r2SCAN meta-GGA predicts that Au5Sb (space group No. 123) has a D(E_F) of 0.25 per eV per atom.
r2SCAN meta-GGA predicts that CaPtZnAl2 (space group I4mm) has an a-axis length of 4.164 Å and a length of lattice vector c of 11.00 Å.
DFT (PBEsol) gives MgZn2O3 (space group P3m1) (at 15 GPa) (remark: without LO-TO splitting) a highest-frequency Γ mode without LO–TO splitting of 653 cm-1.
HSE06 hybrid DFT gives a randomly mixed alloy of In0.375Ga0.625Se (space group No. 187) a calculated band-gap energy (incl. SOC) of 1.51 eV and a calculated bowing parameter b of the energy gap of 0.21 eV.
r2SCAN meta-GGA predicts that Ga5Ni3Ba2 (space group No. 72) has an ε″ (interband, 0.5 eV) of 79, an ε″ (interband, 0.75 eV) of 50, an ε″ (interband, 1 eV) of 32, an ε″ (interband, 1.25 eV) of 27, an ε″ (interband, 1.5 eV) of 20 and an ε″ (interband, 2 eV) of 13.
HSE06 with spin–orbit coupling gives ZnNaP (space group No. 129) an intrinsic a-axis conductivity per unit relaxation time (σ_a/τ) at T = 900 K of 0.00032 ×10¹⁸ per Ω m s and a σ_c/τ (undoped, 900 K) of 2.3e-05 ×10¹⁸ per Ω m s.
r2SCAN meta-GGA predicts that Ga2MnBaGe (space group No. 123) (+2.4% (100) biaxial strain) has a lowest ω_opt(Γ) (< 0 if imaginary) of 95.52 cm-1.
r2SCAN meta-GGA gives Y2CoAuC (space group P4/mmm) a magnetic moment per atom of 0.00 μ_B/atom.
HSE06 hybrid DFT predicts that the (011) surface of Bi2GeS4 (space group Pnma) (ending in S over BiS, from the bulk band edges) has an E_vac − E_VBM of 5.51 eV.
r²SCAN+rVV10 gives amorphous Zr47Al29Ta24 oxide (remark: a learned potential made the glass) a harmonic specific heat at 500 K of 0.515 J/g·K and a harmonic specific heat at 600 K of 0.535 J/g·K.
DFT (PBEsol) predicts that Al3Ag (space group No. 47) (in the NiAl3 lattice) has a lowest ω_opt(Γ) (< 0 if imaginary) of 144.5 cm-1.
r²SCAN+rVV10 predicts that the TiAl (110) (P4/mmm)/Bi2O2Se (103) (I4/mmm) interface (remark: this method failed a lab check: work of separation) has an interfacial work of separation of 2.20 J m-2.
r2SCAN meta-GGA gives NiPd3 (space group I4/mmm) an average volume per atom of 14.0 Å^3/atom.
r2SCAN meta-GGA predicts that GaPt2La2 (space group No. 65) (remark: metallic, and in good metals electrons carry most of the heat) has a bulk-to-shear modulus ratio of 3.05, a longitudinal elastic wave velocity (v_l) of 3.37 km/s, a sound velocity v_T (shear mode) of 1.61 km/s, a Debye-averaged speed of sound of 1.81 km/s, a Debye temperature of 187 K and a lower limit of lattice thermal conductivity of 0.44 W/mK.
In the lab, AgF (Fm-3m) shows a formation enthalpy of -204.6 kJ/mol, or -1.06 eV/atom (rock salt (B1), 298.15 K). SCAN predicts that B1 AgF has a ΔH_f of -1.11 eV per atom.
r2SCAN meta-GGA gives AuPd2Mg6 (space group No. 164) an electric field gradient V_zz at Pd of -1.46 ×10²¹ V/m², an EFG asymmetry parameter η at the Pd site of 0.00, a Pd quadrupolar coupling constant C_Q (absolute value) of 23.4 MHz and a highest ν_NQR(Pd) of 7.01 MHz.
r²SCAN with HSE06's shift gives amorphous Si67Sr20Al13 oxide (remark: a learned potential made the glass) a calculated Tauc optical gap of 6.566 eV and a n at 633 nm of 1.551.
r²SCAN+rVV10 with HSE06 band edges predicts that Hf(Ac) in ZrAc2Cs2Se6 (space group No. 12) (remark: further charges may be stable) has an unpaired electron count at charge +1 of 0.00 and an unpaired electron count at charge 0 of 1.
r²SCAN+U+rVV10 gives Ga2MnBr4Cl4 (space group No. 12) a site-averaged Mn spin moment (incl. induced contributions) of 5 μ_B.
HSE06 hybrid DFT gives SnTl2F2Br4 (space group No. 12) a calculated energy band gap of 3.14 eV.
r2SCAN meta-GGA gives RuKO3 (space group No. 194) (remark: without LO-TO splitting) a highest-frequency Γ mode without LO–TO splitting of 775 cm-1.
r2SCAN meta-GGA predicts that CaLaNi17 (space group R3m) has a La quadrupolar coupling constant C_Q (absolute value) of 21.2 MHz and a highest ν_NQR(La) of 4.54 MHz.
DFT (PBEsol) gives InScGd2O (space group No. 123) (remark: not the ground state) a Debye temperature derived from elastic moduli of 304.9 K.
r2SCAN meta-GGA predicts that V2Nb4Si5 (space group No. 72) has a ⟨q_Bader⟩(Nb) of 0.87 e, a ⟨q_Bader⟩(V) of 0.79 e and a ⟨q_Bader⟩(Si) of -1.01 e.
r2SCAN meta-GGA predicts that PdBiSbO6 (space group No. 149) (remark: signs depend on the cell's orientation) has an ionic contribution to the Pockels coefficient r22 of -1.18 pm/V and an ionic contribution to the Pockels coefficient r41 of 2.97 pm/V.
r²SCAN+rVV10 predicts that ZrPu3Rb4Se8 (space group No. 166) has a magnetic moment per atom of 1.00 μ_B/atom.
r2SCAN meta-GGA gives ZnBiF6 (space group No. 148) an average volume per atom of 15.4 Å^3/atom.
r²SCAN+rVV10 gives URb2S2Cl4 (space group No. 12) a ΔH_f of -1.86 eV per atom.
DFT (PBEsol) gives Mg6Si2N (space group No. 225) a lowest ω_opt(Γ) (< 0 if imaginary) of 50.13 cm-1.
DFT (PBEsol) predicts that V8Ru3Pd (space group P4/mmm) has an average volume per atom of 13.1 Å^3/atom.
r²SCAN, from the elastic constants gives MgB4 (space group No. 62) a polycrystalline longitudinal sound velocity of 11.33 km/s, a polycrystalline transverse sound velocity of 6.88 km/s and a Θ_D (elastic) of 1063 K.
When GdAlO3 (Pnma) is measured, the optical gap is 7.08 eV (host exciton energy). HSE06 hybrid DFT gives GdAlO3 perovskite (space group Pnma) a calculated energy band gap of 6.92 eV.